CdBr2 (C19, R-3m, hexagonal axes, Z = 3) by measurement -> volume of the conventional unit cell 255.3 Å³, or 28.37 Å³ per atom
VCl2 (CdI2 type, P-3m1, 3 atoms per cell) by measurement -> volume of the conventional unit cell 65.53 Å³, or 21.84 Å³ per atom
Mg2SiO4 (γ (spinel), Fd-3m, Z = 8, 300 K, X-ray diffraction) by measurement -> volume of the conventional unit cell 526.7 Å³, or 9.41 Å³ per atom
Pr3InN (Pm-3m, 5 atoms per cell, diffraction) by measurement -> volume of the conventional unit cell 125.7 Å³, or 25.14 Å³ per atom
KNb4O5F (P4/mmm, Z = 1, X-ray diffraction) by measurement -> volume of the conventional unit cell 144.6 Å³, or 13.15 Å³ per atom
GeBi4Te7 (P-3m1, 12 atoms per cell, 300 K, powder XRD) by measurement -> volume of the conventional unit cell 392.7 Å³, or 32.73 Å³ per atom
MnSn2 (I4/mcm, Z = 4, diffraction) by measurement -> volume of the conventional unit cell 239.6 Å³, or 19.97 Å³ per atom
LiTaO3 (rhombohedral perovskite, R3c, hexagonal axes, Z = 6) by measurement -> volume of the conventional unit cell 316.8 Å³, or 10.56 Å³ per atom
Y(MnSn)6 (P6/mmm, Z = 1) by measurement -> volume of the conventional unit cell 240.2 Å³, or 18.48 Å³ per atom
K2SbF5 (Cmcm, Z = 4, diffraction) by measurement -> volume of the conventional unit cell 558.5 Å³, or 17.45 Å³ per atom
CeO2 (fluorite, Fm-3m, 12 atoms per cell, powder, X-ray diffraction) by measurement -> volume of the conventional unit cell 157.5 Å³, or 13.12 Å³ per atom
GeH6C5NCl3 (P21/c, Z = 4, 143 K, diffraction) by measurement -> volume of the conventional unit cell 915.8 Å³, or 14.31 Å³ per atom
RbCdCO3F (P-6c2, Z = 2) by measurement -> volume of the conventional unit cell 213.2 Å³, or 15.23 Å³ per atom
TaSe2 (2H, P63/mmc, 6 atoms per cell) by measurement -> volume of the conventional unit cell 129.5 Å³, or 21.58 Å³ per atom
SmCd2 (P-3m1, Z = 1, diffraction) by measurement -> volume of the conventional unit cell 74.24 Å³, or 24.75 Å³ per atom
Ba3NaNbO6 (R-3c, hexagonal axes, 66 atoms per cell, Guinier-Simon X-ray powder diffraction) by measurement -> volume of the conventional unit cell 1091 Å³, or 16.53 Å³ per atom